Simulation summary

Q: What does SevenNet-0 (machine-learned potential) give for Sc2SiSe (space group R-3m) (+3% uniaxial strain along [11-20])?
A: The cell volume per atom is 20.9 Å³/atom.

Task: estimate the r2SCAN+rVV10 result for a (110) slab of Mn4 Nb5 W1 (space group No. 123) (thickness t = 4.3 Å).
Answer: work function Φ 4.42 eV

Task: estimate the r2SCAN+rVV10 result for carbon (space group No. 166) (+2.4% uniaxial deformation along [0001]).
Answer: cell volume per atom 9.1 Å³/atom
As measured, unstrained C (Fd-3m) has a volume of 5.67 Å³/atom (293 K, diffraction).

Task: estimate the DFT-r2SCAN result for Ca6 O8 Pd1 (space group No. 225) (evaluated at temperature T = 600 K).
Answer: cubic force at classical thermal amplitudes (% of harmonic) 23, percentage contribution of four-phonon processes to the scattering of heat-carrying phonons 8 and off-diagonal contribution to lattice thermal conductivity in percent 11